| Compound | Symmetry | System | Functional | Result | expt. |
|---|---|---|---|---|---|
| HgPtSc | #216 | - | DFT (r2SCAN) | bulk modulus B0 106 GPa | - |
| F4Li2Mn | #65 | - | DFT (PBE) | ΔEf -2.66 eV atom⁻¹ | - |
| B2 AlIr | #221 | (001) in-plane biaxial strain of -1.5%, no out-of-plane cell relaxation | optB86b-vdW | N(E) within ~0.2 eV of EF 0.255 states/eV per atom; ħω_p (directional average) 4.367 eV; in-plane Drude plasma frequency 4.255 eV; intraband plasma frequency ωp (E ∥ c) 4.581 eV; direction-averaged resistivity scaling figure of merit (ρ0λ) 23.34 10⁻¹⁶ Ω m²; in-plane ρ0 × λ (⊥ c) 26.40 10⁻¹⁶ Ω m² | - |
| BN | #216 | under biaxial strain of +1% in the (111) plane | PET-OMat-S (machine-learned potential) | volume 6.1 A^3/atom | unstrained BN (F-43m): volume 5.91 Å³/atom (diffraction) |
| MnFe3 | P4/mmm | - | DFT (r2SCAN) | site magnetic moment (max.) 3.20 μ_B; saturation magnetization 0.00 T; absolute DOS spin polarization at EF 0.0 %; energetic preference for ferromagnetism over the lowest-lying alternative ordering -42 meV per magnetic atom | - |
| AlCuTe2 | #122 | - | hybrid DFT (HSE06) | calculated band-gap energy 2.26 eV | band gap 2.06 eV (chalcopyrite, 300 K) |
| ZrSe2Cl2 | C2/m | - | r2SCAN+rVV10 | largest principal effective mass of holes 34.51 mₑ; vertical energy spacing from the valence band edge to the next band below 0.87 eV; minimum CB to CB+1 separation ΔE_min around the CBM 0.25 eV; minimum VB1–VB2 splitting over states near the VBM 0.68 eV; magnitude of the exchange splitting of the conduction band edge 0.00 eV; abs(Ev↑ − Ev↓) 0.00 eV | - |
| Ba2TaO3N | Immm | - | hybrid DFT (HSE06) | magnetic moment per atom 0.00 μB per atom | - |
| AgF3Mg | #167 | - | hybrid DFT (HSE06) | calculated band-gap energy 4.28 eV | - |
| BeSe3Zn2 | #119 | - | DFT (PBEsol) | G_VRH 34.16 GPa; Hill Young's modulus EH 88.04 GPa; elastic tensor component C11 121.0 GPa; elastic tensor component C12 31.03 GPa; elastic tensor component C13 54.77 GPa | - |
| AgCsF2 | #166 | - | hybrid DFT (HSE06) | calculated smallest valence-to-conduction band separation at the same k-point 5.25 eV | - |
| AlAsO4 | #109 | - | hybrid DFT (HSE06) | calculated band-gap energy 2.90 eV | - |